Formula	Space group	Functional	Result	experimental value
CsO₆ScSe₂	Pnma, No. 62	DFT (r2SCAN)	energy above the ground-state hull 0.0 meV atom⁻¹; cohesive energy 4.57 eV atom⁻¹; crystal density 4.12 g cm⁻³	-
MgO₆Ta₂	P321, No. 150	DFT (r2SCAN)	shear modulus G 114 GPa; Young's modulus 289 GPa; transverse contraction ratio 0.27; crystal density 8.09 g cm⁻³; bulk modulus 208 GPa; elastic anisotropy index Aᵁ 0.17	MgO6Ta2 (P42/mnm): bulk modulus = 205.8 GPa (powder, high-pressure synchrotron X-ray diffraction)